At the hybrid DFT (HSE06) level, CuAs2 (P21/c) shows a computed smallest direct band-gap energy E_g,dir of 1.26 eV, a density ρ of 6.01 g/cc and an energy above the convex hull of competing phases of -19 meV per atom. As measured, it has a density of 5.97 g/cm³ (paxite, calculated from X-ray cell).
According to hybrid DFT (HSE06), KCrP2Se5S2 (#5) has a computed smallest direct band-gap energy E_g,dir of 2.67 eV.
According to r2SCAN+rVV10, Rb3CeBi3S8 (#166) has a computed smallest direct band-gap energy E_g,dir of 1.18 eV and a computed E_g^SOC of 1.07 eV.
At the hybrid DFT (HSE06) level, Li4C3 (#12) shows a computed smallest direct band-gap energy E_g,dir of 2.89 eV.
According to hybrid DFT (HSE06), Fr2GeTe3O12 (R-3m) has a computed smallest direct band-gap energy E_g,dir of 2.51 eV, a computed E_g^SOC of 2.20 eV and a computed direct band gap with SOC of 2.52 eV.
According to hybrid DFT (HSE06), Sr3AsN (#74) has a computed smallest direct band-gap energy E_g,dir of 1.48 eV and a computed E_g^SOC of 1.48 eV.
According to r2SCAN+rVV10, K5Na3I8 (R-3m) has a computed smallest direct band-gap energy E_g,dir of 4.43 eV and a computed E_g^SOC of 4.10 eV.
According to hybrid DFT (HSE06), β-NaFeO2-type lithium gallium diselenide has a computed smallest direct band-gap energy E_g,dir of 3.21 eV and a computed E_g^SOC of 3.11 eV. In the lab, it shows a band gap of 3.57 eV and a band gap of 3.13 eV (295 K, optical transmittance).
At the hybrid DFT (HSE06) level, CuCd2GaTe4 (#121) shows a computed smallest direct band-gap energy E_g,dir of 1.34 eV.
At the hybrid DFT (HSE06) level, AcAlRuO6 (#163) shows a computed smallest direct band-gap energy E_g,dir of 1.53 eV.
At the hybrid DFT (HSE06) level, cubic bismuth tin oxide shows a computed smallest direct band-gap energy E_g,dir of 4.22 eV, a computed E_g^SOC of 3.37 eV, a density ρ of 8.56 g/cc and an energy above the convex hull of competing phases of 30 meV per atom. In experiments on Bi2Sn2O7 (phase not stated), the optical gap is 2.75 eV (Tauc plot, hydrothermal powder, UV-vis diffuse reflectance).
At the r2SCAN+D3 level, alpha-alane (aluminum trihydride) shows a computed smallest direct band-gap energy E_g,dir of 3.31 eV. When it is measured, the optical gap is 3.72 eV (powder, UV-vis diffuse reflectance absorption edge).
According to hybrid DFT (HSE06), LaBO3 (Pnma) has a computed smallest direct band-gap energy E_g,dir of 6.72 eV and a computed E_g^SOC of 6.68 eV.
According to HSE06+D3, CsSmZnTe3 (#63) (remark: 4f levels left out) has a computed smallest direct band-gap energy E_g,dir of 1.98 eV and a computed E_g^SOC of 1.66 eV.
According to hybrid DFT (HSE06), KFe(HPO3)2 (P63mc) has a computed smallest direct band-gap energy E_g,dir of 3.75 eV.
According to hybrid DFT (HSE06), SrAgTeF (#129) has a computed smallest direct band-gap energy E_g,dir of 2.29 eV.